DFT results

| Formula | Symmetry | System | observed | Method | Calculated energy gap [eV] |
|---|---|---|---|---|---|
| Cs2CdTe2 | Ibam | - | - | HSE06 | 2.84 |
| copper aluminum telluride | Ama2 | - | CuAlTe2 (I-42d): band gap 2.06 eV | TASK | 0.85 |
| PbCu2(TeO3)2Cl2 | P21 | - | - | HSE06 | 3.33 |
| ZrNb₃FeN₅ | Imm2 | - | - | TM | 0.00 |
| AuHg₄ | I4/mmm | - | - | HSE06 | 0.00 |
| barium yttrium tantalate | C2/m | on the lattice of Ba2LaTaO6 | unstrained Ba2YTaO6 (Fm-3m): band gap 4.6 eV (powder, diffuse reflectance) | LDA | 3.37 |
| ScZrAg4 | P4/mmm | - | - | HSE06 | 0.00 |
| Zr₄S₂Se₅Te | P3m1 | - | - | sX-LDA | 0.00 |
| LaNi2BiC | Cmcm | - | - | HSE06 | 0.00 |
| NiFe₂I₆Br₂ | P3̄ | - | - | HSE06 | 1.81 |
| C₁₄H₁₉N₇ | P1̄ | - | - | HSE06 | 5.47 |
| Ba₉Ta₂(N₃)N₉ | P1̄ | - | - | HSE06 | 2.21 |
| RbCl₃ | R3̄m | on the lattice of KCl3 | - | DD-r2SCANH | 5.97 |
| La₃Cu₃Sb₄ | I4̄3d | -0.75% biaxial strain in the (110) plane | - | HSE06 | 0.52 |
| BiP₅O₁₄ | Pnma | - | - | HSE06 | 7.02 |
| P₂S₇ | P2₁/c | - | - | HSE06 | 2.96 |
| NaGaOSe | Pmc2₁ | - | - | HSE06 | 3.32 |
| Pd₈ZnIn₂ | - | (110) thin film, about 12 Å thick (on the ordered crystal's own axes) | - | HSE06 | 0.00 |
| Be₃HgTe₄ | P4̄3m | -3% biaxial strain in the (110) plane | - | PBEsol | 0.71 |
| Ag2GeTe3 | Cmc21 | - | Ag2GeTe3 (phase not stated): band gap 0.25 eV (existence of the compound disputed) | HSE06 | 0.70 |
| C12H22CoN4O6 | P-1 | - | - | HSE06 | 4.73 |
| Ga4AlP2As3 | R3m | +3% biaxial strain in the (0001) plane | - | HSE06 | 1.38 |
| CaBSi | P6̄m2 | (112̄0) surface, 10.6 Å film | - | HISS | 0.00 |
| orthorhombic iodine | Cmce | on the r2SCAN+rVV10 structure | band gap 1.3 eV | LC-ωPBE | 6.29 |
| K2TlVSe4 | I-42m | +1% uniaxial strain along [001] | - | AK13 | 1.88 |
| Rb₂PdH₄ | P4₂/mnm | (100) surface, 11.6 Å film | - | PBEsol | 2.94 |
| CsCd₄As₃ | P4/mmm | - | - | HSE06 | 0.84 |
| CaAu₅Al | I4̄m2 | - | - | HSE06 | 0.00 |
| Si₃C₂S₂ | P4₂/nmc | - | - | HSE06 | 1.06 |
| Pb₇TeBr₁₂ | R3̄ | - | - | HSE06 | 2.99 |
| C₂H₂Cl₄ | P2₁/c | at 2 GPa | - | MS1 | 5.74 |
| VRhSn | F4̄3m | on the lattice of TaRhSn | - | SCAN | 0.67 |